Computed values

Crystal & Symmetry & System & Method & Result & experiment \\
\hline
PtAg₄Au & P4/mmm & - & r2SCAN meta-GGA & ε2^inter(3 eV) 6.2; ε2^inter(5 eV) 4.4 & - \\
Y₄AlSe₃ & Pm3̄m & - & r2SCAN meta-GGA & elastic modulus c11 177 GPa; elastic modulus c12 20.6 GPa; elastic modulus c44 30.4 GPa & - \\
BiCuMo₂O₈ & P1 & - & r2SCAN meta-GGA & ΔE_hull 14 meV/atom; cohesive energy Ec 5.10 eV per atom; volumetric mass density 6.25 g/cm³; SOC-corrected formation energy -1.705 eV per atom & - \\
Ca3Zn3Al8 & Immm & - & r2SCAN meta-GGA & lightness (L*) 84; redness (a*) 0.00; CIELAB yellow-blue coordinate b* -3; C*ab 3 & - \\
RuO₂ & Pa3̄ & - & BLYP & enthalpy of formation -1.04 eV per atom & RuO2 (P42/mnm): formation enthalpy -305.1 kJ/mol (298 K, Kubaschewski thermochemical tables) \\
MnSiO₃ & P2₁/c & - & AM05 & bulk modulus K 60 GPa & bulk modulus 102 GPa (clinopyroxene P21/c) \\
ordered In₀.₅Al₀.₅N & I4̄2d & electrons & HSE06 with spin–orbit coupling & Seebeck coefficient at 900 K and a carrier concentration of 1e+18 cm⁻³ -446 uV/K; Seebeck coefficient at 900 K and a carrier concentration of 1e+19 cm⁻³ -253 uV/K; Seebeck coefficient at 900 K and a carrier concentration of 1e+20 cm⁻³ -96 uV/K & - \\
rhombohedral Ga₃PO₇(112̄0)/cubic NaF(100) stack & - & - & r²SCAN+rVV10 & work of separation (WoS) 1.01 J m-2; d_min (film–substrate) 1.89 Å; interfacial dipole energy 2.67 eV & - \\
C₁₇H₁₃ClN₂O & P1̄ & - & HSE06 hybrid DFT & computed Eg 3.23 eV & - \\
SrPdCu4 & F-43m & - & r2SCAN meta-GGA & Sr 4d projected DOS at the Fermi level (states/eV per Sr atom) 0.28; Pd 4d projected DOS at the Fermi level (states/eV per Pd atom) 0.14; Cu 3d projected DOS at the Fermi level (states/eV per Cu atom) 0.055 & - \\
NaSr₂AlP₃ & C2/m & - & r²SCAN+rVV10 & volumetric mass density 3.18 g/cm³; E_compound − E_competing phases -12 meV/atom; cohesive energy Ec 3.85 eV per atom & - \\
I4/mcm TlSe(110) on P-4m2 Ga2AsP(001) [zincblende (100)] & - & - & r²SCAN+rVV10 with HSE06 band edges & hole barrier from the film into the substrate -0.41 eV; electron barrier from the substrate into the film -1.65 eV & - \\